Task: estimate the hybrid DFT (HSE06) result for La4N2Br in R-3m.
Answer: computed bandgap 0.0 eV

Q: What does hybrid DFT (HSE06) give for SrCoN in Pnma?
A: The computed bandgap is 0.0 eV.

Task: estimate the hybrid DFT (HSE06) result for Sb4Al3P6As in R3m.
Answer: computed bandgap 0.0 eV

Task: estimate the DFT (PBEsol) result for RbLi3Ta4O12 in Im-3.
Answer: computed bandgap 2.9 eV

Task: estimate the TM result for HfZrCu4 in F-43m.
Answer: computed bandgap 0.0 eV

Task: estimate the r2SCAN+rVV10 result for Rb2Sc2InTe6 in C2/m.
Answer: computed bandgap 0.0 eV

Task: estimate the TASK result for MgCd2ZnTeS3 in Cm.
Answer: computed bandgap 2.6 eV

Task: estimate the GAM result for ScTe in P63/mmc.
Answer: computed bandgap 0.0 eV

Task: estimate the hybrid DFT (HSE06) result for Rb3Na3MnBr8 in R-3m.
Answer: computed bandgap 4.5 eV

Task: estimate the hybrid DFT (HSE06) result for BaRh2Si2 in P21/c.
Answer: computed bandgap 0.0 eV

Q: What does DFT (r2SCAN) give for Pd9PtGa2 in P4/mmm?
A: The computed bandgap is 0.0 eV.

Q: What does hybrid DFT (HSE06) give for Cs2SrEuSb2 in P-4m2?
A: The computed bandgap is 1.9 eV.

Task: estimate the hybrid DFT (HSE06) result for Y2Cl3 in C2/m.
Answer: computed bandgap 1.2 eV
In experiments on it, the optical gap is 1.14 eV (at room temperature, from optical reflectance, on a pressed powder).

Q: What does DFT (LDA) give for SrIn in P63/mmc?
A: The computed bandgap is 0.0 eV.

Q: What does DFT (r2SCAN) give for ZrW2N4 in Pnnm?
A: The computed bandgap is 0.0 eV.

Q: What does DFT (r2SCAN) give for WGaF6 in F-43m?
A: The computed bandgap is 0.0 eV.

Q: What does an optimally tuned hybrid with spin-orbit coupling give for CuTeSeCl in P21/c?
A: The computed bandgap is 1.9 eV.

Task: estimate the mBJ result for EuO in Fm-3m (at the r2SCAN geometry).
Answer: computed bandgap 0.0 eV
As measured, it has an optical gap of 1.17 eV (single crystal, just above the Curie temperature, 4f to 5d t2g edge, optical absorption edge).

Task: estimate the r2SCAN+D3(BJ) result for post-perovskite MgSiO3 (uniaxially strained by +2.4% along [100], zero transverse strain).
Answer: computed bandgap 5.7 eV
In the lab, unstrained MgSiO3 (enstatite, Pbca) shows a band gap of 8.8 eV (300 K, normal-incidence specular reflectance).

Q: What does evGW0@PBEsol give for NaTlCaS2 in C2/m?
A: The computed bandgap is 3.0 eV.

Q: What does vdW-DF2 give for Ti2FeIr2PdZnGa in I212121 (-2.4% uniaxial strain along [100])?
A: The computed bandgap is 0.0 eV.

Task: estimate the hybrid DFT (HSE06) result for YRh2B2 in Fddd.
Answer: computed bandgap 0.0 eV

Task: estimate the r2SCAN+U+rVV10 result for RbGe2VCl8 in P-1.
Answer: computed bandgap 1.1 eV

Task: estimate the DFT (r2SCAN) result for Al4NAs3 in Amm2 ((001)-plane biaxial strain: +1.5%, cell clamped out of plane).
Answer: computed bandgap 0.0 eV

Task: estimate the HSE12 result for a (010)-oriented surface of MgCdSSe in Pm (slab thickness = 18.7 Å).
Answer: computed bandgap 3.1 eV

Task: estimate the TASK result for Rb2SnTeO6 in R3.
Answer: computed bandgap 4.0 eV

Q: What does DFT (PBEsol) give for Ru2CuAl6 in C2/m (+2.4% uniaxial strain along [100])?
A: The computed bandgap is 0.0 eV.

Task: estimate the hybrid DFT (HSE06) result for Rb2CaCu2Cl6 in C2/m.
Answer: computed bandgap 4.2 eV

Task: estimate the DFT (LDA) result for CaPtPb2O6 in Cmmm (at a pressure of 2.5 GPa).
Answer: computed bandgap 0.0 eV

Q: What does OFR2 give for CoAl5 in P4/mmm?
A: The computed bandgap is 0.0 eV.

Q: What does hybrid DFT (HSE06) give for Cs2LiIrCl6 in P-3m1?
A: The computed bandgap is 3.6 eV.

Task: estimate the hybrid DFT (HSE06) result for alpha-ZrNBr.
Answer: computed bandgap 2.9 eV